Simulation summary

orthorhombic Tb3GaO6 (Cmc2_1, no. 36) / r²SCAN / largest Pockels coefficient: 1.93 pm/V / largest n3r: 15.4 pm/V / largest n3r over the permittivity along the field: 1.16 pm/V
orthorhombic Sr2AlGe (Amm2, no. 38) / r²SCAN / formation energy: -0.53 eV/atom
rhombohedral Na2InBiI6 (R3, no. 146), neutral In-on-Na antisite (In_Na) (site 1 of 2), supercell size: 40 atoms / RS-DDH / calculated widest gap near the Fermi level: 2.512 eV / calculated gap between filled and empty levels: 2.512 eV
rhombohedral Y6TeO12 (R-3, no. 148) / r²SCAN / field gradient Vzz (Y): -13.0 ×10²¹ V/m² / field gradient's asymmetry (Y): 0.33 / field gradient Vzz (Te): 2.91 ×10²¹ V/m² / field gradient's asymmetry (Te): 0.00
alpha-quartz GeO2, Si-H pair (Si_Ge–H_i) / r²SCAN / metastable transition level above valence band (+1/0): 4.15 eV
rhombohedral Ni4Sb3Te5 (R3, no. 146) / r²SCAN / shear modulus: 47.3 GPa / Young's modulus: 119 GPa / Poisson ratio: 0.26 / density: 8.03 g/cm³ / hydrostatic bulk modulus: 83.9 GPa / universal anisotropy index: 0.13
orthorhombic CaTi2O4 (001) grown on rhombohedral RbErO2 (0001) / r²SCAN+rVV10 / shortest distance across: 3.06 Å / interface dipole: 1.37 eV
trigonal Sn7Ge3PbSi (P3m1, no. 156) / r²SCAN / lowest optical phonon at the zone centre (negative if imaginary): 25.42 cm⁻¹
HZnOF (Pmn21) / GW (G₀W₀@r²SCAN) / calculated band gap: 5.70 eV [lab value: HZnOF (Pna21): optical gap = 3.6 eV (298 K, direct transition assumed in Tauc analysis, UV-Vis Tauc plot)]
Pa-3 PdSb2(100) on I-4 BAsO4(100) / r²SCAN+rVV10 with HSE06 band edges (remark: this method failed a lab check: a barrier's change between two metals on one substrate) / electron barrier: 0.45 eV / hole barrier: 6.29 eV
monoclinic AgCuGeSe3 (Cc, no. 9) / r²SCAN with spin–orbit coupling / valence spin splitting: 43 meV / conduction spin splitting: 47 meV / conduction spin splitting coefficient α: 0.89 eV Å
monoclinic WMo2S6 (Cm, no. 8), free-standing 2D crystal, number of layers: 1 / G0W0+BSE / binding energy of the lowest direct exciton: 0.509 eV / energy of the lowest bright exciton: 2.084 eV
cubic Ba3SnO (110) grown on body-centered cubic Mo (110) / r²SCAN+rVV10 / work of separation: 1.32 J/m² / shortest distance across: 2.83 Å / contact potential: -2.95 eV
rhombohedral HoSbTe3(11-20) slab (R3m, no. 160) / r²SCAN / adsorption energy of whole H2 in r2SCAN: -0.24 eV
hexagonal diamond Sn (P63/mmc), -1.5% biaxial strain in the (0001) plane / GFN1-xTB (tight binding) / energy relative to the unstrained cell: 5.002 meV/atom / mean in-plane stress, positive in tension: -1.584 GPa
triclinic BaSi7P10 (P1, no. 1), As-on-Si substitution (As_Si), 1a (0.41, 0.3, 0.74), allowed μi giving the lowest defect ΔHf / r²SCAN with HSE06 band edges / formation energy with Fermi level at valence band top (charge +1): 0.23 eV / formation energy with Fermi level at valence band top (charge 0): 1.35 eV
chalcopyrite BeGeAs2, conduction electrons / r²SCAN with spin–orbit coupling (remark: The undoped crystal's own electrons and holes change the coefficient by 10 μV/K or more up to 10¹⁸ per cm³ at 900 K, and the second set's often at heavier doping and lower temperature too. Those values hang on the gap, and on giving electrons and holes the same relaxation time. r2SCAN usually makes a gap too narrow. HSE06 gives these bands a gap of 1.19 eV) / Seebeck coefficient at 900 K (doping 1e+18 per cm³): -452 μV/K / Seebeck coefficient at 900 K (doping 1e+19 per cm³): -408 μV/K / Seebeck coefficient at 900 K (doping 1e+20 per cm³): -232 μV/K / Seebeck coefficient at 900 K (doping 1e+21 per cm³): -127 μV/K
monoclinic LiCrPO4 (P2_1/m, no. 11) / r²SCAN+U / largest spin moment within a sphere: 3.11 μB / best other order less best altermagnet: -0.9 meV per magnetic atom
Rb2Sn(IO3)6 (R-3) / r²SCAN / bulk modulus: 27 GPa
cubic Pd7Co (Fm-3m, no. 225) / HSE06 (remark: without LO-TO splitting) / highest zone-center phonon: 236 cm-1
tetragonal RbNa2TaSe4 (I-42m, no. 121) / r²SCAN+rVV10 / elastic constant (C11): 45.1 GPa / elastic constant (C12): 17.5 GPa / elastic constant (C13): 12.7 GPa / elastic constant (C33): 25.4 GPa / elastic constant (C44): 5.9 GPa / elastic constant (C66): 0.1 GPa
RbGaHfBr6 (P-31c) / r²SCAN+rVV10 / field gradient Vzz (Br): 13.3 ×10²¹ V/m² / field gradient's asymmetry (Br): 0.63 / quadrupole coupling size (Br): 99.6 MHz / highest NQR line (Br): 53.0 MHz
cubic PrMg3 (Fm-3m, no. 225) / r²SCAN / formation energy: -0.15 eV/atom [lab value: formation enthalpy = -46.7 kJ/mol, or -0.121 eV/atom]
monazite-type CaSO4 (P2_1/c, no. 14) / HSE06 / electronic permittivity: 2.64 / refractive index: 1.62 / birefringence: 0.038 / reflectance below the gap: 0.057 / electronic polarisability: 6.01 Å³ per formula unit [lab value: CaSO4 (Cmcm): refractive index = 1.57 (anhydrous); CaSO4 (anhydrite, Cmcm): electronic permittivity = 2.5 (polycrystal, at optical frequencies), size of the birefringence = 0.044 (single crystal, average value for the natural mineral)]
tetragonal La2Ni4PtGe3 (P-4m2, no. 115) / r²SCAN / volume: 17.2 Å³/atom
AgIn3P2Se2 (P-4m2) / r²SCAN / electron effective mass: 0.06 m_e
amorphous Ga66Zn18In8Sn8 oxide / r²SCAN+rVV10 (remark: a learned potential made the glass) / Cahill-Pohl minimum thermal conductivity at 300 K: 0.99 W/(m K) / Cahill-Pohl minimum thermal conductivity at high temperature: 1.1 W/(m K) / longitudinal speed of sound: 5.21 km/s / transverse speed of sound: 2.71 km/s
orthorhombic Sc4IrGa3 (Pmm2, no. 25) / r²SCAN / formation energy: -0.76 eV/atom
orthorhombic PrLuSe3 (Cmcm, no. 63) / HSE06 (remark: 4f levels left out) / calculated least direct gap: 1.61 eV / calculated band gap with spin-orbit coupling: 1.06 eV [lab value: band gap = 1.56 eV (powder, diffuse reflectance)]
triclinic C4H12BN (P-1, no. 2) / r²SCAN+rVV10 shifted to the HSE06 gap / refractive index at long wavelengths: 1.61 / electronic permittivity: 2.61 / refractive index at 589 nm: 1.63 / birefringence at long wavelengths: 0.034 / birefringence at 589 nm: 0.037 / Abbe number: 63
monoclinic Mg4Zn2S4TeSe (Cm, no. 8), [001]–[010] shear strain: +3% / HSE06 / calculated smallest direct gap: 3.478 eV / energy relative to the unstrained cell: 1.222 meV/atom / shear stress: 0.547 GPa
C4H12ORe (C2/c) / r²SCAN+rVV10 / nearest neighbours (H–C): 1.09 Å / nearest neighbours (Re–O): 1.69 Å